DFT results

When TiAuSn (space group F-43m) is calculated with r2SCAN, the theoretical density is 9.45 g/cc, the decomposition energy ΔEd (compound minus competing phases) is 97 meV atom⁻¹, the cohesive energy of the solid is 4.06 eV atom⁻¹ and the DOS at EF is 1.46 per eV per atom.
We ran MACE-MPA-0 (machine-learned potential) on beta′-CuZn (biaxial ε∥ = -1%, (111) plane) (remark: without LO-TO splitting) and found that its highest-frequency Γ mode without LO–TO splitting is 201 1/cm.
We ran r2SCAN, of the electrons alone, at long wavelengths on Tl3AsTe3 (space group P1) and found that its birefringence magnitude is 0.631 and its refraction index is 3.960.
We ran HSE06 on RbFeZnAs2 (space group I-4m2) and found that its calculated minimum direct band gap is 1.09 eV.
When dichlorine monoxide (space group I4_1/amd) is calculated with rev-vdW-DF2, the theoretical density is 2.30 g/cc and the decomposition energy ΔEd (compound minus competing phases) is 222 meV atom⁻¹.
We ran r2SCAN+D4 on P4TeS4 (space group P-1) and found that its theoretical density is 2.66 g/cc.
When Th2Sb3Se (space group P4mm) is calculated with r2SCAN+rVV10, the net magnetic moment μ is 0.00 μB/atom.
We ran VASP (HSE06) on ⅔ NC + ⅓ H on Si(111) at +1% strain and found that its depth of the valence band maximum below the vacuum level is 7.89 eV.
Experimentally, unstrained ZnSe (F-43m) has a band gap of 2.7 eV (bulk). When zincblende zinc selenide (space group F-43m) (+1.2% [110] uniaxial strain) is calculated with GLLB-SC, the calculated band gap is 2.29 eV.
We ran optB86b-vdW on ZnSiP2S8 (space group P-42m) and found that its formation energy is -0.35 eV atom⁻¹.
When RuRhAl2 (space group P4/mmm) is calculated with MACE-MPA-0 (machine-learned potential), the bulk elastic modulus is 204 GPa.
We ran HSE06@PBE on ordered In0.25Al0.75P0.5As0.5 (space group Pmm2) (uniaxial ε_[100] = +1.6%, ε⊥ = 0) and found that its calculated band gap is 1.92 eV.
In the lab, SiO2 (P3121) shows a volume of 12.58 Å³/atom (diffraction). When SiO2 (space group P21) is calculated with r2SCAN+rVV10, the mean atomic volume is 15.8 Å³/atom.
We ran r2SCAN+rVV10 on Pd2Hg (space group Cmmm) and found that its formation energy is -0.21 eV atom⁻¹.
When Yb2SnH2 (space group I4/mmm) is calculated with r2SCAN+U, the divalent-to-trivalent valence transition energy is 0.46 eV per ion and the volume contraction on going from the divalent to the trivalent state is 13.7 %.
When Na3AuO (space group Pm-3m) is calculated with r2SCAN+rVV10, the calculated band gap is 1.33 eV.
We ran r2SCAN on lithium molybdate (space group Pnma) and found that its EST(h⁺) is 0.72 eV and its hole polaron level depth (ε_pol − E_VBM) is 1.84 eV.
We ran r2SCAN on Ba2Nb3VO12 (space group P1) and found that its formation energy is -3.03 eV atom⁻¹.
Experiment gives CrSb2 (I4/mcm) a saturation moment per atom of 0.4 μB (saturation moment). Experiment gives CrSb2 (orthorhombic marcasite, Pnnm) an ordered moment of 1.9 μB (for Cr, neutron diffraction). We ran PBE on CuAl2-type chromium diantimonide and found that its maximum atomic magnetic moment μ_max is 2.24 Bohr magnetons, its μ_0M_s is 0.39 T, its absolute DOS spin polarization at EF is 44 % and its lowest energy among non-FM spin configurations, referenced to FM is 9 meV per magnetic atom.
When NaCoF3 (space group R3c) is calculated with r2SCAN+U, the theoretical density is 3.82 g/cc and the decomposition energy ΔEd (compound minus competing phases) is 14 meV atom⁻¹.
We ran RPBE on zirconium diselenide (space group Fm-3m) (remark: doubtful) and found that its N(E) within ~0.2 eV of EF is 0.414 states/eV per atom.
We ran r2SCAN+U on LiFe2O3 (space group Cc) and found that its maximum altermagnetic spin splitting is 0.12 eV, its avg. altermagnetic splitting ΔE_avg is 0.036 eV and its energy by which the lowest altermagnetic ordering is favored over its best non-AM competitor is 10.5 meV per magnetic atom.
We ran r2SCAN+U+rVV10 on VReCl6 (space group P-31m) and found that its theoretical density is 3.90 g/cc and its decomposition energy ΔEd (compound minus competing phases) is 24 meV atom⁻¹.
When Mn2FeGaC (space group P4/mmm) is calculated with PBE, the formation energy is -0.09 eV atom⁻¹.